Computed values

[r2SCAN meta-GGA] Mg3ZnIn2 [P4/mmm]: ΔH_f = -0.10 eV/atom
[r2SCAN meta-GGA] intermetallic W6Mo [R-3, no. 148]: Im ε_inter at ħω = 3 eV = 21, Im ε_inter at ħω = 5 eV = 21
[r2SCAN meta-GGA] ScCuZn [P-6m2]: bare Drude plasma energy = 4.79 eV, minimum unscreened plasma energy over polarizations = 4.36 eV, lowest plasmon energy = 12.90 eV, LSPR quality factor −ε′/ε″ (λ = 633 nm) = 1.1, solar absorptance α_s (opaque) = 34 %, visible light transmittance of a 10 nm film = 41 %
[r2SCAN meta-GGA] Al6B [R-3m]: net spin moment = 0.00 μB/atom
[r²SCAN+rVV10 with HSE06 band edges] R-3m RbHoO2(0001) on Cmcm InBr(010), fit 2 (remark: 4f levels left out): hole barrier from RbHoO2 into InBr = 0.499 eV, electron barrier from InBr into RbHoO2 = 4.26 eV
[r2SCAN meta-GGA] Li3MgGeP3 [C222_1, no. 20]: volume per atom = 18.1 A^3/atom
[r²SCAN+rVV10] Rb2C6O4Br2·2H2O [P21/c]: E_above_hull = 250 meV/atom, E_coh per atom = 4.75 eV/atom, mass density = 3.05 g/cm³
[CHGNet 0.3.0 (machine-learned potential)] C49 HfSi2 [Cmcm, no. 63]: volume per atom = 16.5 A^3/atom [experiment: volume = 16.23 Å³/atom (diffraction)]
[r²SCAN shifted to the HSE06 gap] cubic double perovskite Rb2NaBiF6: direct absorption edge (α = 10 μm⁻¹) = 6.53 eV, α at 589 nm (direct transitions only) = 0.00 per μm, ideal PCE at 0.5 μm absorber thickness (direct transitions only) = 0.0 %
[HSE06 hybrid DFT] copper mercury sulfide CuHgS2 [I-42d, no. 122]: mass density = 6.40 g/cm³, decomposition energy ΔE_d (compound minus competing phases) = 127 meV/atom
[r²SCAN with HSE06 band edges] yttrium aluminum nitride YAl3N4 [Cm, no. 8], magnesium replacing aluminum (MgAl), site 2a at 0.75 0 0.41, in the growth that favours it most (remark: further charges may be stable): formation energy with the Fermi level at midgap = 0.12 eV
[r2SCAN meta-GGA] intermetallic SrCaMg6 [Amm2, no. 38] (remark: elastically unstable): mass density = 1.99 g/cm³